Au4 Ge3 La2 Sn1 in P-4m2, no. 115
functional: hybrid DFT (HSE06)
computed band gap: 0.00 eV

Br1 Cl5 Pb1 in C2/c, no. 15
functional: r2SCAN+rVV10
d_NN(Br–Cl): 2.39 angstrom
d_NN(Pb–Cl): 2.40 angstrom

film of AuSn(0001) on t-ZrO2(101)
functional: r2SCAN+rVV10
shortest nearest-neighbour distance across the interface: 2.10 angstrom

MgSiO3 in R32, at 6 GPa
functional: DFT-PBEsol
remark: without LO-TO splitting
highest Γ-point phonon frequency: 836 cm⁻¹
measured: MgSiO3 (R-3) at ambient pressure: highest zone-centre phonon 802 cm⁻¹ (powder, 293 K, Raman spectroscopy)

Al6 Co5 Cu2 Ir1 in Pm, no. 6
functional: MACE-MPA-0 (machine-learned potential)
mixing enthalpy with respect to R3m Co3CuAl3 and R3m Ir3CuAl3: -12.00 meV/atom

Rh1 Te4 Y5 in I4/mmm, no. 139
functional: r2SCAN+rVV10
absorptive part ε_2 of the interband dielectric function averaged from 800 to 2500 nm: 11

Br6 Tl3 U1 in P21/c, no. 14
functional: r2SCAN+U
number of electrons in occupied 6s states per Tl atom: 2.0
barycentre of the filled part of the Tl 6s band referenced to the valence band edge E_v: -5.18 eV
number of electrons in occupied 6p states per Tl atom: 0.7
number of electrons in occupied 6d states per U atom: 1.7
number of electrons in occupied 5f states per U atom: 3.2
barycentre of the filled part of the U 5f band referenced to the valence band edge E_v: -0.09 eV

GeV4S8 in F-43m, (110) surface, ending in S over half a plane of S and V
functional: DFT (r2SCAN)
out-of-plane displacement of outer sulfur atoms (positive away from the slab centre): -0.12 angstrom

Au5 Fr4 Rb1 in I4/m, no. 87
functional: hybrid DFT (HSE06)
computed band gap: 2.19 eV

Ag3 Mg4 Zn1 in R-3m, no. 166
functional: DFT (r2SCAN)
hyperbolic spectral bandwidth Δ(ħω): 0.00 eV
absorptive part ε_2 of the interband dielectric function averaged from 800 to 2500 nm: 22

Sc3Al in I4/mmm
functional: PET-OMat-S (machine-learned potential)
enthalpy of formation: -0.20 eV atom⁻¹

As1 Ge1 Ni1 Zr1 in P4/nmm, no. 129, at 4 GPa
functional: TASK
remark: doubtful: the run may have ended in a false, metastable or unconverged electronic or spin state
near-Fermi-level density of states (DOS, window half-width ≈ 0.2 eV): 0.599 states/eV per atom
degree of spin polarisation around E_F: -43.35 %
highest spin moment of any atom: 0.228 μB

As_Si at the CoSi(001)/Si(001) interface, at a coverage of 1.35 × 10¹⁴ atoms cm⁻²
functional: hybrid DFT (HSE06)
remark: a nearly equal site gives another shift; an idealized interface; the same calculation in r2SCAN failed its lab check
n-SBH shift relative to the undoped interface: -0.23 eV

Cd1 Te1, hole transport
functional: r2SCAN+SOC
remark: The undoped crystal's own electrons and holes change the coefficient by 10 μV/K or more up to 10¹⁸ per cm³ at 900 K, and the second set's often at heavier doping and lower temperature too. Those values hang on the gap, and on giving electrons and holes the same relaxation time. r2SCAN usually makes a gap too narrow. HSE06 gives these bands a gap of 1.28 eV
maximum power factor per unit relaxation time (PF/τ) at room temperature: 5.7 ×10¹⁰ W/(m K² s)
maximum power factor per unit relaxation time (PF/τ) at 600 K: 16 ×10¹⁰ W/(m K² s)
maximum power factor per unit relaxation time (PF/τ) at 900 K: 33 ×10¹⁰ W/(m K² s)

Cu5 Mg1 Y4 in P4/mmm, no. 123
functional: DFT (r2SCAN)
ratio of absorption cross-section to particle volume for a small sphere suspended in water at wavelengths of 400 to 700 nm: 29 μm²/μm³
ratio of absorption cross-section to particle volume for a small sphere suspended in water at wavelengths of 700 to 1350 nm: 5.9 μm²/μm³

Cu1 Mg1 Zr4 in P4/mmm, no. 123
functional: DFT (r2SCAN)
g(E_F): 0.65 per eV per atom